Simulation summary

A-site-ordered perovskite V4Cu3AgO12 | r²SCAN | average volume per atom 9.5 Å3/atom [experimental value: volume 9.64 Å³/atom (300 K, diffraction)]
KHf4Nb2N9 [P2/m] | r²SCAN | average volume per atom 14.0 Å3/atom
tetragonal Al3Cu2Ni [P4/mmm] | OFR2 | average volume per atom 12.4 Å3/atom
hexagonal rubidium disulfide [P-62m] | r2SCAN+rVV10 | average volume per atom 33.9 Å3/atom [experimental value: Rb2S2 (R-3m): volume 39.38 Å³/atom (diffraction)]
tetragonal GaRh4TiMg2 [P4/mmm] | r²SCAN | average volume per atom 14.2 Å3/atom
MoH3F3 [R3m], at 4 GPa | r2SCAN+D3(BJ) | average volume per atom 7.9 Å3/atom
tetragonal MnPb2O4 [P-421c] | B3LYP | average volume per atom 16.1 Å3/atom [experimental value: volume 14.98 Å³/atom (diffraction)]
triclinic Au7Pd4Y [P-1] | r²SCAN | average volume per atom 17.2 Å3/atom
cubic InAuCu4 [F-43m] | r²SCAN | average volume per atom 14.0 Å3/atom
BaAlPaO5 [C2/c] | r²SCAN | average volume per atom 16.2 Å3/atom
monoclinic Bi3TeSe6 [P21/m] | r2SCAN+rVV10 | average volume per atom 30.3 Å3/atom
orthorhombic Nb2K4S11 [Pca21] | B3LYP | average volume per atom 28.9 Å3/atom [experimental value: volume 25.87 Å³/atom (293 K, diffraction)]
Cs2CuAgPo2 [P-4m2] | WC | average volume per atom 34.8 Å3/atom
rhombohedral Pt12CoFe6 [R-3] | r²SCAN | average volume per atom 14.4 Å3/atom
monoclinic BaK2I4 [C2/m] | r2SCAN+rVV10 | average volume per atom 48.9 Å3/atom
antifluorite sodium oxide | r2SCANh | average volume per atom 13.7 Å3/atom [experimental value: volume 14.25 Å³/atom (diffraction)]